Computed values

r2SCAN run on Rb3Ag2HAs4O14 in P-1, #2 finished: me* = 2.80 m0
HLE17 run on intermetallic Mg4NiTl in I422, #97 finished: N(E) within ~0.2 eV of EF = 0.372 states/eV per atom
r²SCAN+rVV10 shifted to the HSE06 gap run on potassium silver magnesium bromide KAgMgBr4 in P21/m, #11 finished: refractive index extrapolated to infinite wavelength = 1.80, high-frequency dielectric constant = 3.23, RI at 589 nm = 1.83, birefringence Δn at long wavelengths = 0.044, birefringence (λ = 589 nm) = 0.045, Abbe number (νd) = 32
DD-r²SCANH run on RaPdO2 in Cmcm finished: theoretical largest energy gap near the Fermi level = 3.111 eV, theoretical electronic gap between occupied and empty levels = 3.111 eV
r2SCAN run on gadolinium yttrium vanadium oxide GdY3V4O16 in C222, #21, calculated at 600 K finished: a-axis phonon thermal conductivity κph = 4.3 W/mK, lattice thermal conductivity κl in the b direction = 3.2 W/mK, LTC along the c-axis = 3.2 W/mK
r2SCAN run on intermetallic LaRhPtAl5 in Imm2, #44 finished: lightness in the CIE L*a*b* color space = 79, CIE 1976 a* coordinate = -1, color parameter b* = 2, chroma in the CIE L*a*b* colour space = 2
r2SCAN run on bandylite (Cu[B(OH)4]Cl) (remark: without LO-TO splitting) finished: highest-frequency Γ mode without LO–TO splitting = 3567 cm^-1
r2SCAN run on PbBi2CdO6 in R3 finished: occupation n_6s per Pb atom = 1.0, occupied Pb 6s band center relative to the valence band maximum = -7.12 eV, occupation n_6p per Pb atom = 0.9, occupied Pb 6p band center relative to the valence band maximum = -3.56 eV, occupation n_6s per Bi atom = 1.8, occupied Bi 6s band center relative to the valence band maximum = -8.22 eV
MACE-MPA-0 (machine-learned potential) run on magnesium zinc oxide Mg2Zn3O5 in Cm, #8 finished: arithmetic mean of the Voigt and Reuss shear moduli = 44.03 GPa, polycrystalline Young's modulus (Hill) = 118.1 GPa, Voigt-Reuss-Hill Poisson ratio ν_VRH = 0.341, aggregate compressional wave velocity VP = 6.454 km s⁻¹, S-wave velocity of the polycrystalline material = 3.170 km s⁻¹, θD from elastic constants = 459.0 K
r2SCAN run on BaYZrPdAu in P4/nmm, #129 finished: theoretical VBM–CBM gap = 0.00 eV
HSE06 run on strontium bismuth niobium oxide SrBiNbO6 in P-31c, #163 finished: theoretical Eg^dir = 3.10 eV, theoretical band gap in the presence of spin-orbit coupling = 3.03 eV, theoretical Eg^dir (with SOC) = 3.12 eV
HSE06+SOC run on gallium aluminum oxide GaAl3O6 in P-1, #2, hole transport finished: Seebeck coefficient (1e+18 cm⁻³ doping, 600 K) = 757 μV/K, Seebeck coefficient (1e+19 cm⁻³ doping, 600 K) = 558 μV/K, Seebeck coefficient (1e+20 cm⁻³ doping, 600 K) = 361 μV/K, Seebeck coefficient (1e+21 cm⁻³ doping, 600 K) = 171 μV/K
r2SCAN run on Cu3Zn3(AsO4)4 in P21/c, #14 finished: electron density-of-states effective mass = 16 m0, Nc at 300 K = 1.7e+21 cm⁻³, gap to the next-higher conduction band in the same spin channel = 0.00 eV, hole mass = 17 m0, hole DOS mass mdh = 10 m0, valence-band effective DOS at 300 K = 8.3e+20 cm⁻³
SCAN run on CaTaO2N in Pmc21 finished: theoretical Eg^dir = 2.21 eV [experiment: CaTaO2N (orthorhombic perovskite, Pnma): band gap 2.47 eV (powder, UV-vis diffuse reflectance)]
HSE06 run on Fe(PO4)F in C2/c, #15 finished: largest sphere-integrated Fe moment magnitude = 3.94 μ_B, largest sphere-integrated O moment magnitude = 0.23 μ_B
r2SCAN run on Gd3InO6 in R-3, at 300 K finished: frequency at 50% cumulative lattice thermal conductivity = 50 cm^-1, frequency at 90% cumulative lattice thermal conductivity = 123 cm^-1